First-principles data

| Compound | Space group | Method | Result | lab value |
|---|---|---|---|---|
| enargite-type Cu3SbS4 | - | DFT-r2SCAN | shear modulus G 31.3 GPa; tensile modulus 82.6 GPa; Poisson's coefficient ν 0.32; crystallographic density Dx 4.73 g/cm³; bulk modulus −V(∂P/∂V) 76.2 GPa; elastic anisotropy (universal index) 0.31 | Cu3SbS4 (famatinite, I-42m): density = 4.687 g/cm³ (299 K, X-ray density) |
| GaFeBaO4 | Cmc21 | DFT-r2SCAN | shear modulus G 34 GPa; tensile modulus 88 GPa | - |
| BaMo3B4O12 | C2 | r2SCAN+U | shear modulus G 51.4 GPa; tensile modulus 139 GPa; Poisson's coefficient ν 0.35; crystallographic density Dx 4.77 g/cm³; bulk modulus −V(∂P/∂V) 138 GPa; elastic anisotropy (universal index) 2.5 | - |
| Ga2Ag3Mg3 | P-62m | DFT-r2SCAN | shear modulus G 32.2 GPa; tensile modulus 83.3 GPa; Poisson's coefficient ν 0.29; crystallographic density Dx 6.09 g/cm³; bulk modulus −V(∂P/∂V) 64.9 GPa; elastic anisotropy (universal index) 0.29 | - |
| Er4GeSe3 | I4/mmm | r2SCAN+rVV10 | shear modulus G 56 GPa; tensile modulus 138 GPa | - |
| CuNi3La3 | Cmcm | DFT-r2SCAN | shear modulus G 12.0 GPa; tensile modulus 34.2 GPa; Poisson's coefficient ν 0.42; crystallographic density Dx 7.62 g/cm³; bulk modulus −V(∂P/∂V) 72.9 GPa; elastic anisotropy (universal index) 1.3 | - |
| manganese mononitride | F-43m | DFT-r2SCAN | shear modulus G 38 GPa; tensile modulus 106 GPa | - |
| WNb | Cmmm | DFT-r2SCAN | shear modulus G 76.6 GPa; tensile modulus 208 GPa; Poisson's coefficient ν 0.36; crystallographic density Dx 13.7 g/cm³; bulk modulus −V(∂P/∂V) 244 GPa; elastic anisotropy (universal index) 0.46 | - |
| C30H46 | P-1 | r2SCAN+rVV10 | shear modulus G 6.4 GPa; tensile modulus 16.4 GPa; Poisson's coefficient ν 0.27; crystallographic density Dx 1.17 g/cm³; bulk modulus −V(∂P/∂V) 11.2 GPa; elastic anisotropy (universal index) 2.9 | - |
| yttrium borate | P-1 | DFT-r2SCAN | shear modulus G 60.0 GPa; tensile modulus 153 GPa; Poisson's coefficient ν 0.28; crystallographic density Dx 4.41 g/cm³; bulk modulus −V(∂P/∂V) 90.6 GPa; elastic anisotropy (universal index) 2.5 | YBO3 (monoclinic pseudo-vaterite, C2/c): bulk modulus = 164 GPa (high-pressure powder XRD) |
| ZnRuMg2 | Imm2 | DFT-r2SCAN | shear modulus G 44.5 GPa; tensile modulus 114 GPa; Poisson's coefficient ν 0.29; crystallographic density Dx 5.70 g/cm³; bulk modulus −V(∂P/∂V) 85.8 GPa; elastic anisotropy (universal index) 2.6 | - |
| BiYO3 | R3c | DFT-r2SCAN | shear modulus G 27 GPa; tensile modulus 68 GPa | - |
| RuLu | Pm-3m | DFT-r2SCAN | shear modulus G 58 GPa; tensile modulus 153 GPa | - |
| SnGaPt6Ba2 | C2/m | DFT-r2SCAN | shear modulus G 33.9 GPa; tensile modulus 91.1 GPa; Poisson's coefficient ν 0.34; crystallographic density Dx 11.8 g/cm³; bulk modulus −V(∂P/∂V) 95.0 GPa; elastic anisotropy (universal index) 0.20 | - |
| NiHoGe2 | Cmcm | DFT-r2SCAN | shear modulus G 43.6 GPa; tensile modulus 116 GPa; Poisson's coefficient ν 0.33; crystallographic density Dx 8.84 g/cm³; bulk modulus −V(∂P/∂V) 111 GPa; elastic anisotropy (universal index) 0.58 | - |
| ZnBaGe | P63/mmc | DFT-r2SCAN | shear modulus G 32.4 GPa; tensile modulus 78.5 GPa; Poisson's coefficient ν 0.21; crystallographic density Dx 5.53 g/cm³; bulk modulus −V(∂P/∂V) 45.0 GPa; elastic anisotropy (universal index) 0.14 | - |